Computed values

| Crystal | Space group | System | Functional | Compression modulus [GPa] | lab value |
|---|---|---|---|---|---|
| SbCuS2 | P3m1 | - | PBE | 68 | SbCuS2 (Pnma): bulk modulus 49 GPa (single crystal, synchrotron single-crystal XRD in neon) |
| DyCo3B2 | P6/mmm | - | r2SCAN | 214 | - |
| KInSe2 | I4/mcm | - | PBEsol | 23 | - |
| rock-salt zirconium mononitride | Fm-3m | 10 GPa | PET-OMAD-S (machine-learned potential) | 283 | ZrN (Fm-3m) at ambient pressure: bulk modulus 248 GPa |
| Sm2CrN3 | Immm | - | PBE | 160 | - |
| NbSiC2 | P3m1 | - | r2SCAN | 199 | - |
| NbIr | P4/mmm | - | optB86b-vdW | 272 | bulk modulus 301 GPa (CuAu type) |
| LaZn3 | Cmcm | - | PBE | 57 | - |
| wurtzite indium(III) nitride | P63mc | 3 GPa | PBEsol | 150 | InN (wurtzite, P63mc) at ambient pressure: bulk modulus 125 GPa (X-ray diffraction) |
| PtAs2 | Pa-3 | - | PET-OMAD-S (machine-learned potential) | 143 | bulk modulus 220 GPa (high-pressure equation of state) |
| zinc-blende ZnTe | - | - | PBEsol | 51 | bulk modulus 51 GPa |
| SrZn2Sb2 | P-3m1 | - | PBE | 43 | - |
| CsCl-type TiOs | - | - | AM05 | 273 | - |
| TiW2Al | P4/mmm | - | PBEsol | 192 | - |
| ordered Cd0.5Zn0.5S | R3m | - | PBEsol | 68 | - |
| Rh2Co7Ag3 | P3m1 | - | MACE-MPA-0 (machine-learned potential) | 159 | - |
| Sc7Pt2Te2 | Imm2 | - | r2SCAN | 83 | - |
| wolframite-type gallium orthotantalate | - | - | PBE | 196 | - |
| Ti2HfC3 | I4/mmm | - | PET-MAD-S 1.6 (machine-learned potential) | 224 | - |
| YMg | R-3m | - | PET-OMAD-S (machine-learned potential) | 41 | YMg (Pm-3m): bulk modulus 42 GPa (Voigt average from measured stiffnesses) |
| hcp Y | P63/mmc | - | PBEsol | 42 | bulk modulus 41.2 GPa (298 K) |
| PdNiGe2 | P4mm | - | MACE-MPA-0 (machine-learned potential) | 107 | - |
| Ag2BaSnSe4 | I222 | - | r2SCAN+rVV10 | 37 | - |
| MgCdV2O6 | P21/m | - | r2SCAN | 103 | - |
| Na2CoSe2 | Ibam | - | r2SCAN+rVV10 | 33 | - |
| Lu2YZrN4 | P4/mmm | - | r2SCAN | 199 | - |
| OsAl2 | I4/mmm | - | PBE | 190 | - |
| lithium hydrogen difluoride | R-3m | - | r2SCAN | 56 | - |
| Ta3AlC | Pm-3m | - | PBEsol | 221 | - |
| Sb3O4F | P2/c | - | r2SCAN+rVV10 | 42 | - |
| LiGeN | R-3m | - | r2SCAN+rVV10 | 47 | - |
| rock-salt ScSe | Fm-3m | - | PBE | 83 | - |